Q: What does r²SCAN give for rock-salt TmAs (space group Fm-3m)?
A: The elastic constant (C11) is 206 GPa, the elastic constant (C12) is 27.4 GPa and the elastic constant (C44) is 49.8 GPa.

Q: What does r²SCAN+rVV10 give for Nb2Se (space group P4/nmm)?
A: The interband ε2 (3 eV) is 14 and the interband ε2 (5 eV) is 12.

Q: What does r²SCAN with HSE06 band edges give for N vacancy in Hf3N4 (space group C2/m) (site 4i at 0.15 0 0.34) (remark: further charges may be stable)?
A: The transition level above valence band (+3/+2) is 1.23 eV and the transition level below conduction band (+3/+2) is 0.66 eV.

Q: What does r²SCAN give for LiScPb2O6 (space group R3)?
A: The lowest optical phonon at the zone centre (negative if imaginary) is 122.1 cm⁻¹, the mean electronic relative permittivity is 5.575 and the long-wavelength refractive index (mean over directions) is 2.361.

Q: What does HSE give for CaLa2Ni4Ga2 (space group C2/m)?
A: The density of states within about 0.4 eV of the Fermi level is 0.470 states/eV per atom.

Task: estimate the r²SCAN result for BaLu2O4 (space group Fd-3m).
Answer: mean phonon frequency (Ba) 116 cm-1, mean phonon frequency (Lu) 131 cm-1 and mean phonon frequency (O) 382 cm-1

Task: estimate the r²SCAN result for Sr2NiPd3Ge4 (space group P-4m2).
Answer: formation energy -0.64 eV per atom

Q: What does SevenNet-0 (machine-learned potential) give for CsLaTl2I6 (space group R3)?
A: The volume is 54.5 Å³ per atom.

Q: What does r²SCAN+rVV10 give for the MgO(100)/Mg3NF3(100) interface?
A: The work of separation is 2.10 J/m², the shortest distance across is 2.11 Å and the interface dipole is -0.827 eV.

Q: What does r²SCAN give for NaLi4Ti10B24 (space group P6/mmm)?
A: The density is 3.28 g/cm³, the energy above competing phases is 6 meV/atom, the cohesive energy is 6.10 eV/atom and the states at Fermi level is 0.12 per eV per atom.

Q: What does r²SCAN+rVV10 give for C2H8AsNO6 (space group P2_1/c)?
A: The nearest neighbours (H–O) is 1.01 Å, the nearest neighbours (H–N) is 1.03 Å, the nearest neighbours (C–H) is 1.09 Å, the nearest neighbours (C–O) is 1.22 Å and the nearest neighbours (As–O) is 1.66 Å.

In the lab, BaCu2GeS4 (P3121) at ambient pressure shows a band gap of 2.49 eV (UV-vis diffuse reflectance).
Q: What does HSE give for BaCu2GeS4 (space group P3_121) (3 GPa)?
A: The theoretical smallest direct gap is 2.637 eV.